According to r²SCAN, orthorhombic Cd4S3Se (#25) (remark: without LO-TO splitting) has an ω_max(Γ) of 287 cm^-1.
According to r2SCAN+rVV10, monoclinic AsIn3Te3 (#8) (remark: without LO-TO splitting) has an ω_max(Γ) of 214 cm^-1.
At the r²SCAN level, monoclinic Al2As3Ga2N (#8) (remark: without LO-TO splitting) shows an ω_max(Γ) of 530 cm^-1.
According to GGA-PBEsol, tetragonal Cd2Fe3Ga (#123) (remark: without LO-TO splitting) has an ω_max(Γ) of 256 cm^-1.
According to GGA-PBEsol, chalcopyrite MgN2Si ((001) plane strained biaxially by -2.4%) (remark: without LO-TO splitting) has an ω_max(Γ) of 875 cm^-1. Experiment gives unstrained MgN2Si (wurtzite-derived orthorhombic, Pna21) a highest zone-centre phonon of 1026 cm⁻¹ (powder, Raman).
At the GGA-PBEsol level, Sr2AlNbO6 (Fm-3m) (remark: without LO-TO splitting) shows an ω_max(Γ) of 842 cm^-1.
According to r²SCAN, tetragonal Nb5Se4 (#87) (remark: has imaginary modes; without LO-TO splitting) has an ω_max(Γ) of 259 cm^-1.
According to r2SCAN+rVV10, trigonal CdTe5Zn4 (#156) (remark: without LO-TO splitting) has an ω_max(Γ) of 203 cm^-1.
At the r²SCAN level, orthorhombic MgO4Se (#31) (remark: without LO-TO splitting) shows an ω_max(Γ) of 953 cm^-1.
According to r²SCAN, delafossite CuInO2 (#166) (ε_[0001] = +0.5%, uniaxial) (remark: without LO-TO splitting) has an ω_max(Γ) of 663 cm^-1. When unstrained CuInO2 (3-layer polytype, R-3m) is measured, the highest zone-centre phonon is 678 cm⁻¹ (powder, Raman).
At the GGA-PBEsol level, tetragonal Ge4Li3Ni8Zn (#139) (remark: without LO-TO splitting) shows an ω_max(Γ) of 508 cm^-1.
At the r²SCAN level, rhombohedral C6Ca (remark: without LO-TO splitting) shows an ω_max(Γ) of 1463 cm^-1. As measured, C6Ca (R-3m) has a highest zone-centre phonon of 1500 cm⁻¹ (Raman scattering).
At the PET-OMat-S (machine-learned potential) level, tetragonal Ir2Nb5Ta (#139) (remark: without LO-TO splitting) shows an ω_max(Γ) of 231 cm^-1.
According to r²SCAN, hexagonal CsNbS2 (#187) (remark: without LO-TO splitting) has an ω_max(Γ) of 389 cm^-1.
According to GFN1-xTB (tight binding), Al4NP2As (P3m1) (remark: without LO-TO splitting) has an ω_max(Γ) of 505 cm^-1.
According to SevenNet-l3i5 (machine-learned potential), YCo2P2 (I4/mmm) (-0.8% biaxial strain in the (100) plane) (remark: without LO-TO splitting) has an ω_max(Γ) of 383 cm^-1.
According to HSE, Sr2Fe2OS2Cl2 (I4/mmm) (remark: without LO-TO splitting) has an ω_max(Γ) of 348 cm^-1.
At the GGA-PBEsol level, CaHfNbIr2 (I-4m2) (remark: without LO-TO splitting) shows an ω_max(Γ) of 229 cm^-1.
According to r²SCAN, hexagonal Ca4H14Mg3 (#189) (remark: without LO-TO splitting) has an ω_max(Γ) of 1527 cm^-1.
At the r²SCAN level, Cs2AgBiBr6 (Fm-3m) (+0.5% biaxial strain in the (001) plane) (remark: without LO-TO splitting) shows an ω_max(Γ) of 173 cm^-1. Measurements on Cs2AgBiBr6 (Fm-3m) find a highest zone-centre phonon of 177 cm⁻¹ (by Raman spectroscopy, on a single crystal).
At the r²SCAN level, cubic CrGe4 (#229) (remark: without LO-TO splitting) shows an ω_max(Γ) of 329 cm^-1.
At the r²SCAN level, monoclinic Al3Fe2Ga (#5) ((001) plane strained biaxially by +0.5%) (remark: without LO-TO splitting) shows an ω_max(Γ) of 491 cm^-1.
At the PET-OMat-S (machine-learned potential) level, rhombohedral Co4Cu3 (#166) (remark: without LO-TO splitting) shows an ω_max(Γ) of 294 cm^-1.
At the HISS level, cubic CoIrMnSi (#216) (at a pressure of 12 GPa) (remark: without LO-TO splitting) shows an ω_max(Γ) of 318 cm^-1.